DFT results

Formula & Space group & Case & Functional & Remark & Result & experiment \\
\hline
NaBaLaBr6 & P3 & - & GW (G0W0 from HSE06) & - & theoretical minimum direct band gap 6.740 eV & - \\
Ti2O(PO4)2 & C2/m & at 600 K & r²SCAN & - & frequency below which phonons contribute 50% of κL 88 cm^-1; frequency below which phonons contribute 90% of κL 374 cm^-1 & - \\
LaZn2Ge2 & P4/nmm & - & r²SCAN & - & modulus of elasticity in shear 35.3 GPa; Young's modulus (Y) 92.1 GPa; Poisson's ratio ν 0.30; crystallographic density Dx 6.93 g/cm^3; bulk modulus 78.5 GPa; elastic anisotropy (universal index) 0.63 & - \\
α-Al4SiC4 & - & hole-type charge carriers & HSE06+SOC & - & S (600 K, doping 1e+18 cm⁻³) 736 μV K⁻¹; S (600 K, doping 1e+19 cm⁻³) 538 μV K⁻¹; S (600 K, doping 1e+20 cm⁻³) 339 μV K⁻¹; S (600 K, doping 1e+21 cm⁻³) 136 μV K⁻¹ & - \\
monoclinic Dy2O3 & C2/m & Dy vacancy, site 4i at 0.19 0 0.14 & r²SCAN with HSE06 band edges & - & ZPL energy for electron capture by the -2 charge state 3.85 eV; relaxation energy for electron capture in charge state -2 1.33 eV; mean phonon energy Eph for capture of an electron by the -2 charge state 48 meV; Huang–Rhys factor (lower bound) for electron capture in the -2 charge state 27.8; classical electron capture barrier ΔEb (initial charge -2) 1.20 eV; emission peak energy for radiative electron capture in charge state -2 2.52 eV & - \\
BaSrMgSi2O7 & P21 & K on Ba's site & r²SCAN with HSE06 band edges & further charges may be stable & ZPL energy for electron capture by the 0 charge state 4.71 eV; relaxation energy for electron capture in charge state 0 1.25 eV; mean phonon energy Eph for capture of an electron by the 0 charge state 74 meV; Huang–Rhys factor (lower bound) for electron capture in the 0 charge state 17.0; classical electron capture barrier ΔEb (initial charge 0) 2.38 eV; emission peak energy for radiative electron capture in charge state 0 3.45 eV & - \\
IrSb2 & P2_1/c & hole-type charge carriers & r²SCAN+SOC & The undoped crystal's own electrons and holes change the coefficient by 10 μV/K or more up to 10¹⁸ per cm³ at 600 K and up to 10¹⁹ at 900 K, and the second set's often at heavier doping and lower temperature too. Those values hang on the gap, and on giving electrons and holes the same relaxation time. HSE06 gives these bands a gap of 0.81 eV & S (300 K, doping 1e+18 cm⁻³) 535 μV K⁻¹; S (300 K, doping 1e+19 cm⁻³) 338 μV K⁻¹; S (300 K, doping 1e+20 cm⁻³) 152 μV K⁻¹; S (300 K, doping 1e+21 cm⁻³) 46 μV K⁻¹ & - \\
LaNiPdGe2 & I-4m2 & - & r²SCAN & - & interband ε2 at 3 eV 9.5; interband ε2 at 5 eV 11 & - \\
Cs3Sb2Br9 & P-3m1 & gap: G0W0, wavelength: 589, thickness: 500 & r²SCAN+rVV10 with independent particles and G0W0's gap & - & polarization anisotropy of the absorption onset 0.27 eV; abs. coeff. (589 nm) 0.00 per μm; photovoltaic efficiency limit for an absorber thickness of 500 nm 2.6 %; ε∞ (IPA) 4.29; Abbe number Vd 10.6 & - \\
In3Ga2P3Bi2 & R3m & - & HSE & - & atomic volume 28 Å³ per atom & - \\
SrGeIrO6 & P-31c & - & r²SCAN & - & theoretical Eg^dir 0.63 eV; bandgap calculated with spin–orbit coupling (SOC) 0.52 eV & - \\
Ac2O3 & P-3m1 & -2% biaxial strain in the (0001) plane & OFR2 & - & atomic volume 18 Å³ per atom & unstrained Ac2O3 (P-3m1): volume 18.16 Å³/atom (diffraction) \\
Zn2Sn2SbP3 & C2 & - & r²SCAN+rVV10 & - & second-order elastic constant C46 0.0 GPa & - \\
Cu3Ti-type Cu3Sn & - & +1.6% biaxial strain in the (001) plane, other dimensions held & LDA (VWN) & - & density of states within about 0.2 eV of the Fermi energy 0.270 states/eV per atom & - \\
C13H7ClN2O2 & P-1 & - & r²SCAN+rVV10 & - & average Bader volume of C 9.5 Å3; average Bader volume of H 6.0 Å3; average Bader volume of O 17.7 Å3; average Bader volume of N 13.4 Å3; average Bader volume of Cl 30.2 Å3 & - \\
Zr3PtS & Cmcm & - & r²SCAN & - & bulk modulus B0 141 GPa & - \\
MgSiP2 & Pna21 & - & r²SCAN & - & bulk modulus B0 78 GPa & - \\
Tm3Mn3Ga2Si & P-62m & - & r²SCAN & - & size of the Ga NMR quadrupolar coupling CQ 11.0 MHz; max. NQR freq. (Ga) 5.88 MHz; principal EFG component Vzz at the Si site -1.14 ×10²¹ V/m²; EFG asymmetry parameter η at the Si site 0.22 & - \\
Ba3ScBi3 & Cmce & - & r²SCAN+rVV10 & - & mean Bader effective charge QB of Ba 1.30 e; mean Bader effective charge QB of Sc 1.44 e; mean Bader effective charge QB of Bi -1.78 e & - \\
CaLaMg2Au4 & P4/mmm & - & r²SCAN & elastically unstable & second-order elastic constant C11 73.7 GPa; second-order elastic constant C12 80.6 GPa; second-order elastic constant C13 57.0 GPa; second-order elastic constant C33 97.3 GPa; second-order elastic constant C44 -6.9 GPa; second-order elastic constant C66 18.2 GPa & - \\
TaVMn4 & F-43m & - & r²SCAN & - & interband ε2 at 3 eV 21; interband ε2 at 5 eV 11 & - \\
NaCuNi2F8 & Cmmm & - & HSE & - & theoretical Eg^dir 1.70 eV & - \\
HfNbW2Si2 & Amm2 & - & HISS & - & theoretical band gap 0.0 eV & - \\
SiSe & Cmc2_1 & hole-type charge carriers & r²SCAN+SOC & The undoped crystal's own electrons and holes change the coefficient by 10 μV/K or more up to 10¹⁸ per cm³ at 600 K and up to 10¹⁹ at 900 K, and the second set's often at heavier doping and lower temperature too. Those values, of which some even have their sign reversed, hang on the gap, and on giving electrons and holes the same relaxation time. r2SCAN usually makes a gap too narrow. HSE06 gives these bands a gap of 1.01 eV & S (300 K, doping 1e+18 cm⁻³) 551 μV K⁻¹; S (300 K, doping 1e+19 cm⁻³) 353 μV K⁻¹; S (300 K, doping 1e+20 cm⁻³) 162 μV K⁻¹; S (300 K, doping 1e+21 cm⁻³) 32 μV K⁻¹ & - \\
C22H12N2O2S & P-1 & at 1 GPa & DSH & - & theoretical band gap 2.3 eV & - \\
Mg2Cd2Te3Se & C2 & - & r²SCAN+rVV10 & - & bulk modulus B0 43 GPa & - \\
ZrRuNiIn & F-43m & - & GGA-PBEsol & - & density of states within about 0.2 eV of the Fermi energy 0.739 states/eV per atom; average electron speed at the Fermi level 3.628 10⁵ m/s & - \\
Y3Ni6Zn5 & Immm & - & r²SCAN & - & bulk modulus B0 109 GPa & - \\
Li8IrO6 & R-3 & - & HSE & - & electronic contribution to the dielectric constant 3.65; refractive index 1.91; birefringence magnitude 0.031; normal-incidence reflectance below the band gap 0.098; electronic polarisability 14.0 Å³ per formula unit & - \\
CsAuS3 & C2/c & - & r²SCAN+rVV10 & - & smallest sulfur–sulfur separation d_min 2.10 Å; NN Au–S separation 2.29 Å; NN Cs–S separation 3.46 Å & - \\
NiVO3 & P-1 & - & r²SCAN+U & - & density of states effective mass for electrons 7.9 m_0; effective density of states in the conduction band at room temperature 5.6e+20 cm^-3; energy separation to the next conduction band of the same spin 0.11 eV; hole mass 9.5 m_0; m*_DOS,h 11 m_0; valence-band effective DOS at room temperature 9.7e+20 cm^-3 & - \\
BiPt2Te3 & P-3m1 & - & r²SCAN+rVV10 & - & hyperbolic bandwidth 0.00 eV; average interband ε₂ between 800 and 2500 nm 43 & - \\